B20 MnSi [P213] | HSEsol | volume: 12.6 Å³ per atom; vs observed: volume 11.82 Å³/atom (diffraction)